Calculated properties

Within DFT (r2SCAN), the samarium beryllium chromium sulfide Sm3BeCrS7 (#173) is found to have a constant-volume heat capacity (Cv, 50 K) of 62 J/(mol K), a constant-volume heat capacity (Cv, 100 K) of 148 J/(mol K), a constant-volume heat capacity (Cv, 200 K) of 235 J/(mol K), a constant-volume heat capacity (Cv, 298 K) of 266 J/(mol K), a constant-volume heat capacity (Cv, 600 K) of 290 J/(mol K) and a constant-volume heat capacity (Cv, 1000 K) of 296 J/(mol K).
Within DFT (r2SCAN), the strontium hafnium tin oxide Sr4Hf3SnO12 (#2) is found to have a constant-volume heat capacity (Cv, 50 K) of 82 J/(mol K), a constant-volume heat capacity (Cv, 100 K) of 202 J/(mol K), a constant-volume heat capacity (Cv, 200 K) of 342 J/(mol K), a constant-volume heat capacity (Cv, 298 K) of 406 J/(mol K), a constant-volume heat capacity (Cv, 600 K) of 470 J/(mol K) and a constant-volume heat capacity (Cv, 1000 K) of 488 J/(mol K).
Within DFT (r2SCAN), NaHoGeO4 (Pnma) is found to have a constant-volume heat capacity (Cv, 50 K) of 23.1 J/(mol K), a constant-volume heat capacity (Cv, 100 K) of 62.3 J/(mol K), a constant-volume heat capacity (Cv, 200 K) of 110.6 J/(mol K), a constant-volume heat capacity (Cv, 298 K) of 135.1 J/(mol K), a constant-volume heat capacity (Cv, 600 K) of 161.7 J/(mol K) and a constant-volume heat capacity (Cv, 1000 K) of 169.4 J/(mol K).
the silver gallium telluride AgGaTe2 (#160) was studied in r²SCAN+rVV10, where its constant-volume heat capacity (Cv, 50 K) equals 50.4 J/(mol K), its constant-volume heat capacity (Cv, 100 K) equals 78.8 J/(mol K), its constant-volume heat capacity (Cv, 200 K) equals 93.6 J/(mol K), its constant-volume heat capacity (Cv, 298 K) equals 96.8 J/(mol K), its constant-volume heat capacity (Cv, 600 K) equals 99.2 J/(mol K) and its constant-volume heat capacity (Cv, 1000 K) equals 99.6 J/(mol K).
Within r²SCAN+U, Ag3FeV2O8 (C2/c) is found to have a constant-volume heat capacity (Cv, 50 K) of 78 J/(mol K), a constant-volume heat capacity (Cv, 100 K) of 150 J/(mol K), a constant-volume heat capacity (Cv, 200 K) of 234 J/(mol K), a constant-volume heat capacity (Cv, 298 K) of 276 J/(mol K), a constant-volume heat capacity (Cv, 600 K) of 325 J/(mol K) and a constant-volume heat capacity (Cv, 1000 K) of 340 J/(mol K).
Within DFT (r2SCAN), Cs3VO8C (#8) is found to have a constant-volume heat capacity (Cv, 50 K) of 92 J/(mol K), a constant-volume heat capacity (Cv, 100 K) of 147 J/(mol K), a constant-volume heat capacity (Cv, 200 K) of 205 J/(mol K), a constant-volume heat capacity (Cv, 298 K) of 239 J/(mol K), a constant-volume heat capacity (Cv, 600 K) of 289 J/(mol K) and a constant-volume heat capacity (Cv, 1000 K) of 309 J/(mol K).
Sr5Nb4O15 (P-3c1) was studied in DFT (r2SCAN), where its constant-volume heat capacity (Cv, 50 K) equals 91 J/(mol K), its constant-volume heat capacity (Cv, 100 K) equals 228 J/(mol K), its constant-volume heat capacity (Cv, 200 K) equals 396 J/(mol K), its constant-volume heat capacity (Cv, 298 K) equals 478 J/(mol K), its constant-volume heat capacity (Cv, 600 K) equals 559 J/(mol K) and its constant-volume heat capacity (Cv, 1000 K) equals 583 J/(mol K). Experimentally, it has a heat capacity of 478.6 J/(mol K) (298 K, calorimetry).
AuAlSe2 (P42/m) was studied in r²SCAN+rVV10, where its constant-volume heat capacity (Cv, 50 K) equals 40.4 J/(mol K), its constant-volume heat capacity (Cv, 100 K) equals 63.2 J/(mol K), its constant-volume heat capacity (Cv, 200 K) equals 85.2 J/(mol K), its constant-volume heat capacity (Cv, 298 K) equals 92.4 J/(mol K), its constant-volume heat capacity (Cv, 600 K) equals 97.6 J/(mol K) and its constant-volume heat capacity (Cv, 1000 K) equals 99.2 J/(mol K).
the strontium silver bismuth oxide Sr2AgBiO6 (#14) was studied in DFT (r2SCAN), where its constant-volume heat capacity (Cv, 50 K) equals 44 J/(mol K), its constant-volume heat capacity (Cv, 100 K) equals 102 J/(mol K), its constant-volume heat capacity (Cv, 200 K) equals 173 J/(mol K), its constant-volume heat capacity (Cv, 298 K) equals 205 J/(mol K), its constant-volume heat capacity (Cv, 600 K) equals 236 J/(mol K) and its constant-volume heat capacity (Cv, 1000 K) equals 245 J/(mol K).
Within DFT (r2SCAN), the lanthanum ruthenium silicide LaRu2Si2 (#139) is found to have a constant-volume heat capacity (Cv, 50 K) of 26.0 J/(mol K), a constant-volume heat capacity (Cv, 100 K) of 61.5 J/(mol K), a constant-volume heat capacity (Cv, 200 K) of 97.5 J/(mol K), a constant-volume heat capacity (Cv, 298 K) of 110.5 J/(mol K), a constant-volume heat capacity (Cv, 600 K) of 121.0 J/(mol K) and a constant-volume heat capacity (Cv, 1000 K) of 123.5 J/(mol K).
Within DFT (r2SCAN), the magnesium chromium titanium sulfide Mg2Cr3TiS8 (#166) is found to have a constant-volume heat capacity (Cv, 50 K) of 45 J/(mol K), a constant-volume heat capacity (Cv, 100 K) of 146 J/(mol K), a constant-volume heat capacity (Cv, 200 K) of 266 J/(mol K), a constant-volume heat capacity (Cv, 298 K) of 307 J/(mol K), a constant-volume heat capacity (Cv, 600 K) of 337 J/(mol K) and a constant-volume heat capacity (Cv, 1000 K) of 344 J/(mol K).
the barium tantalum tungsten oxide Ba4Ta2WO12 (#160) was studied in DFT (r2SCAN), where its constant-volume heat capacity (Cv, 50 K) equals 91 J/(mol K), its constant-volume heat capacity (Cv, 100 K) equals 198 J/(mol K), its constant-volume heat capacity (Cv, 200 K) equals 319 J/(mol K), its constant-volume heat capacity (Cv, 298 K) equals 380 J/(mol K), its constant-volume heat capacity (Cv, 600 K) equals 445 J/(mol K) and its constant-volume heat capacity (Cv, 1000 K) equals 462 J/(mol K).
In2BiSb (I-42d) was studied in r²SCAN+rVV10, where its constant-volume heat capacity (Cv, 50 K) equals 51.2 J/(mol K), its constant-volume heat capacity (Cv, 100 K) equals 80.0 J/(mol K), its constant-volume heat capacity (Cv, 200 K) equals 94.0 J/(mol K), its constant-volume heat capacity (Cv, 298 K) equals 97.2 J/(mol K), its constant-volume heat capacity (Cv, 600 K) equals 99.2 J/(mol K) and its constant-volume heat capacity (Cv, 1000 K) equals 99.6 J/(mol K).
MnCu4Sn (F-43m) was studied in DFT (r2SCAN), where its constant-volume heat capacity (Cv, 50 K) equals 51.6 J/(mol K), its constant-volume heat capacity (Cv, 100 K) equals 103.2 J/(mol K), its constant-volume heat capacity (Cv, 200 K) equals 134.4 J/(mol K), its constant-volume heat capacity (Cv, 298 K) equals 142.2 J/(mol K), its constant-volume heat capacity (Cv, 600 K) equals 147.6 J/(mol K) and its constant-volume heat capacity (Cv, 1000 K) equals 148.8 J/(mol K).
Within DFT (r2SCAN), Cd2B2O5 (#2) is found to have a constant-volume heat capacity (Cv, 50 K) of 33.3 J/(mol K), a constant-volume heat capacity (Cv, 100 K) of 72.9 J/(mol K), a constant-volume heat capacity (Cv, 200 K) of 119.7 J/(mol K), a constant-volume heat capacity (Cv, 298 K) of 147.6 J/(mol K), a constant-volume heat capacity (Cv, 600 K) of 190.8 J/(mol K) and a constant-volume heat capacity (Cv, 1000 K) of 209.7 J/(mol K).
ordered Mg0.8Cd0.2S (#156) was studied in DFT (r2SCAN), where its constant-volume heat capacity (Cv, 50 K) equals 10.0 J/(mol K), its constant-volume heat capacity (Cv, 100 K) equals 23.2 J/(mol K), its constant-volume heat capacity (Cv, 200 K) equals 38.8 J/(mol K), its constant-volume heat capacity (Cv, 298 K) equals 44.2 J/(mol K), its constant-volume heat capacity (Cv, 600 K) equals 48.4 J/(mol K) and its constant-volume heat capacity (Cv, 1000 K) equals 49.4 J/(mol K).